r²SCAN+U run on NiCoGeO4 (Imma) finished: mean force-constant self-term for Ni = 211 N/m, mean force-constant self-term for Co = 202 N/m, mean force-constant self-term for Ge = 509 N/m, mean force-constant self-term for O = 237 N/m
r²SCAN+SOC run on LuMoO4Cl (P-1), holes finished: absolute Seebeck coefficient S(T = 900 K) at doping level N = 1e+18 cm⁻³ = 774 μV K⁻¹, absolute Seebeck coefficient S(T = 900 K) at doping level N = 1e+19 cm⁻³ = 575 μV K⁻¹, absolute Seebeck coefficient S(T = 900 K) at doping level N = 1e+20 cm⁻³ = 376 μV K⁻¹, absolute Seebeck coefficient S(T = 900 K) at doping level N = 1e+21 cm⁻³ = 174 μV K⁻¹
DFT (r2SCAN) run on YBiMg2O6 (R3), at 600 K finished: ω at 50% κ_ph accumulation = 62 cm-1, ω at 90% κ_ph accumulation = 129 cm-1
r²SCAN+rVV10 run on orthorhombic SrSi6N8(010) with a hexagonal TaSi2(10-11) overlayer finished: shortest distance across the interface = 1.75 angstrom, interfacial dipole = 0.03 eV
DFT (r2SCAN) run on thiospinel nickel cobalt sulphide finished: absorption cross section per particle volume (C_abs/V) for a small sphere immersed in water, 400 to 700 nm = 17 μm²/μm³, absorption cross section per particle volume (C_abs/V) for a small sphere immersed in water, 700 to 1350 nm = 6.5 μm²/μm³
DFT (r2SCAN) run on amorphous Fe67Si10B5P18 (remark: a learned potential made the glass) finished: mass density = 6.67 g/cm^3
DFT (r2SCAN) run on La3Pd4Cu4 (Immm) finished: density of states at the Fermi level = 0.43 per eV per atom
DFT (r2SCAN) run on Ga4Ba3O9 (P-1) finished: electron DOS mass m_de = 0.39 mₑ, effective density of states at the conduction band edge at 300 K = 6.1e+18 per cm³, energy separation to the next conduction band = 1.55 eV, hole effective mass = 11 mₑ, valence-band density-of-states effective mass = 10 mₑ, effective DOS N_v (T = 300 K) = 8e+20 per cm³
DFT (r2SCAN) run on KZr2(AsO4)3 (R-3c) finished: electron polaron coupling constant α = 7.80, Fröhlich polaron coupling constant for holes = 5.58, averaged LO-phonon energy E_LO = 65 meV
r²SCAN+rVV10 run on amorphous Si0.72Ca0.17Al0.11O0.562N0.809 (remark: a learned potential made the glass) finished: specific heat capacity in the harmonic approximation at 100 K = 0.214 J/(g K), specific heat capacity in the harmonic approximation at 150 K = 0.366 J/(g K), specific heat capacity in the harmonic approximation at 200 K = 0.500 J/(g K), specific heat capacity in the harmonic approximation at 250 K = 0.613 J/(g K), specific heat capacity in the harmonic approximation at 300 K = 0.707 J/(g K), specific heat capacity in the harmonic approximation at 400 K = 0.846 J/(g K)
DFT (r2SCAN) run on Ga2PtZr2 (P4/mbm) finished: interband contribution to ε_2 at 0.5 eV = 18, interband contribution to ε_2 at 0.75 eV = 22, interband contribution to ε_2 at 1 eV = 26, interband contribution to ε_2 at 1.25 eV = 26, interband contribution to ε_2 at 1.5 eV = 26, interband contribution to ε_2 at 2 eV = 20
BEEF-vdW run on Ag2KPS4 (I-42m) finished: lattice parameter a = 6.751 angstrom, lattice parameter c = 8.421 angstrom [measured: a = 6.647, c = 8.169 Å (diffraction)]
r²SCAN+U run on UCdNa2Br8 (P2/m) finished: d_NN(Cd–Br) = 2.61 angstrom, d_NN(U–Br) = 2.77 angstrom, d_NN(Na–Br) = 2.88 angstrom
DFT (PBEsol) run on ZnRbP (P6_3/mmc) finished: lowest Γ-point phonon frequency excluding acoustic modes (imaginary reported as negative) = 55.69 cm-1
DFT (r2SCAN) run on MnSi3C2N2 (P-4m2) finished: ΔE_f = -0.6 eV per atom
DFT (r2SCAN) run on AlFe4Ti5 (P4/mmm) finished: mean atomic volume = 14 Å³ per atom